Tables give the first ionization energy of Re as 7.83 eV.

The measured first ionization energy of Os is 8.44 eV.